First-principles data

formula & symmetry & system & experiment & method & remark & result \\
\hline
FeRuRh$_6$ & P4/mmm & - & - & r2SCAN meta-GGA & - & Rh–Rh nearest-neighbor distance 2.67 Å; NN Ru–Rh separation 2.67 Å; NN Fe–Rh separation 2.68 Å \\
Sr$_3$GaN$_3$ & P6$_3$/m & - & - & r2SCAN meta-GGA & - & bandgap (r2SCAN, SOC not included) 0.89 eV \\
HfTi$_2$Ir$_2$In$_3$ & Amm2 & - & - & r2SCAN meta-GGA & - & ε$_1$ at 633 nm -1.5; Im(ε) at 633 nm 27 \\
GdLu$_3$S$_6$ & P2$_1$/m & - & - & r2SCAN meta-GGA & - & elastic stiffness constant C$_{46}$ -0.1 GPa \\
ZnO & P63mc & - & ZnO (wurtzite, P63mc): hole mass 0.59 m_e & r2SCAN meta-GGA & - & electron density-of-states effective mass 0.19 m_0; CB effective density of states at 300 K 2.1e+18 per cm³; energy difference between the first and second conduction bands 2.22 eV; hole mass 2.0 m_0; hole density-of-states effective mass 3.1 m_0; VB effective density of states at 300 K 1.4e+20 per cm³ \\
CsNaTe & P4/nmm & holes & - & r2SCAN with spin–orbit coupling & - & thermopower S with 1e+18 carriers/cm³ at 600 K 602 μV/K; thermopower S with 1e+19 carriers/cm³ at 600 K 405 μV/K; thermopower S with 1e+20 carriers/cm³ at 600 K 218 μV/K; thermopower S with 1e+21 carriers/cm³ at 600 K 107 μV/K \\
BaAu$_2$Te$_2$ & I4$_1$/amd & - & - & r2SCAN with spin–orbit coupling & - & intrinsic a-axis thermopower at 600 K -99 μV/K; intrinsic a-axis thermopower at 900 K -82 μV/K; intrinsic Seebeck coefficient along the c axis at 600 K -739 μV/K; intrinsic Seebeck coefficient along the c axis at 900 K -580 μV/K \\
PdF$_3$ (palladium trifluoride) & R$\bar{3}$c & - & volume 12.78 Å³/atom (diffraction) & rMS-RPBEl & - & mean atomic volume 14.8 Å3/atom \\
Na$_2$MgGeTe$_4$ & I$\bar{4}$2m & - & - & AFQMC on the volume (with the RPA's size correction) & - & B$_{AFQMC}$ 22.8 GPa; V$_{AFQMC}$ 29.34 Å3/atom; auxiliary-field quantum Monte Carlo correction to the volume -2.5 % \\
monoclinic gallium(III) oxide & - & defect pair of a native oxygen interstitial and a native oxygen interstitial & - & HSE06 hybrid DFT & O_i–O_i(-4) may not be converged & net spin moment at charge -4 0 μB \\
Te2SO7 & Pmn21 & Sn on Te's site & - & r2SCAN+rVV10 with HSE06 band edges & further charges may be stable & spectral width of the emission at T = 300 K (h⁺ capture, initial q = -2) 0.71 eV \\
F-43m GaAs(110) on R-3m TlSbTe2(10-14), fit 3 & - & - & - & r2SCAN+rVV10 with HSE06 band edges & - & valence band offset (GaAs relative to TlSbTe$_2$) -0.0494 eV; conduction band offset (GaAs relative to TlSbTe$_2$) 1.15 eV \\
Li(100) (Im$\bar{3}$m)/Zr$_2$Se(110) (Pnnm), lattice match 3 & - & - & - & r2SCAN+rVV10 & - & work of separation W$_{sep}$ 1.50 J m⁻²; d$_{min}$ (film–substrate) 2.46 Å; ΔΦ (Li relative to Zr$_2$Se) -0.490 eV \\
ordered Zn$_{0.5}$Hg$_{0.5}$S & P3m1 & with the lattice vectors of ZnHgSe$_2$ & - & SevenNet-l3i5+D3(BJ) (machine-learned potential) & without LO-TO splitting & maximum zone-center phonon frequency (no LO-TO splitting) 262 1/cm \\
K$_2$Ni$_3$F$_8$ & C2/m & - & - & r2SCAN+U & - & root-mean-square displacement of K along one axis at 298 K 0.125 Å; root-mean-square displacement of Ni along one axis at 298 K 0.097 Å; root-mean-square displacement of F along one axis at 298 K 0.118 Å \\
BaRuCdH6 & Cm & - & - & DFT (PBEsol) & doubtful & mean high-frequency relative permittivity 6.250; directionally averaged long-wavelength refractive index 2.500 \\
CuHgCr$_4$S$_8$ & F$\bar{4}$3m & - & - & r2SCAN meta-GGA & - & calculated energy band gap 0.00 eV \\
Zr2GeO6 & P2/c & - & - & HSE06 hybrid DFT & - & calculated direct band gap 5.58 eV \\
Ca$_2$Pd$_2$Si & C2/c & - & - & r2SCAN meta-GGA & - & V$_{zz}$(Ca) 3.31 ×10²¹ V/m²; EFG asymmetry parameter η at the Ca site 0.76; Ca quadrupolar coupling magnitude 3.26 MHz; highest NQR transition frequency for Ca 0.656 MHz; V$_{zz}$(Pd) 13.4 ×10²¹ V/m²; EFG asymmetry parameter η at the Pd site 0.73 \\
LaMn8P5 & Pmmn & - & - & r2SCAN meta-GGA & - & NN Mn–P separation 2.26 Å; NN La–P separation 3.14 Å \\
YCo$_2$Ga & R$\bar{3}$m & - & - & r2SCAN meta-GGA & - & V$_{zz}$(Y) -11.3 ×10²¹ V/m²; EFG asymmetry parameter η at the Y site 0.00; V$_{zz}$(Co) 4.70 ×10²¹ V/m²; EFG asymmetry parameter η at the Co site 0.00; Co quadrupolar coupling magnitude 47.8 MHz; highest NQR transition frequency for Co 10.2 MHz \\
Ba$_4$CrSn$_3$O$_{12}$ & Im$\bar{3}$m & - & - & HSE06 hybrid DFT & - & calculated energy band gap 2.31 eV \\
ErRh2B2C & I4/mmm & - & - & DFT (PBEsol) & - & B$_0$ 222 GPa \\
CaAuBi & P4/nmm & - & - & LAK & doubtful: it includes the strain energy of another functional's geometry & ΔE$_f$ -0.53 eV atom⁻¹ \\
O$_2$F (dioxygen monofluoride) & Cm & - & - & r2SCAN+rVV10 shifted to the HSE06 gap & - & calculated blueshift of the absorption onset from the bandgap 0.60 eV; direct absorption edge (α = 10 μm⁻¹) 4.78 eV; α$_{direct}$ at λ = 589 nm 0.00 per μm; photovoltaic efficiency limit of a 0.5 μm film from direct optical transitions 0.0 % \\
Y$_3$Al & Pm$\bar{3}$m & - & - & r2SCAN meta-GGA & - & G-modulus 32.4 GPa; modulus of elasticity in tension 79.6 GPa; Poisson's coefficient ν 0.23; density 4.43 g/cm^3; K 48.8 GPa; universal elastic anisotropy (A$_U$) 0.14 \\
LaHfRh2 & P4/mmm & (110) surface, 4.6 Å film & - & TM & doubtful & D(E) averaged from about 0.2 eV below to about 0.2 eV above E$_F$ 0.703 states/eV per atom \\
LaPd$_4$CuGa$_2$ & R$\bar{3}$m & - & - & r2SCAN meta-GGA & - & mean La Bader volume 22.6 Å³; mean Pd Bader volume 19.3 Å³; mean Cu Bader volume 10.9 Å³; mean Ga Bader volume 13.8 Å³ \\
BaCuSF (barium copper sulfur fluoride) & P4/nmm & geometry optimized with r2SCAN & band gap 3.2 eV (optical measurement) & B3LYP & - & calculated direct band gap 3.18 eV \\
RbAgSiCl$_6$ & P312 & - & - & DFT (PBEsol) & without LO-TO splitting & maximum zone-center phonon frequency (no LO-TO splitting) 404 1/cm \\
Zr3N2 & R-3m & - & - & HSE06 hybrid DFT & - & calculated energy band gap 0.00 eV \\
PtPdSi$_2$ & P4/mmm & - & - & AM05 & doubtful: it includes the strain energy of another functional's geometry & total-energy difference E − E_Fm$\bar{3}$m 22.84 meV per atom \\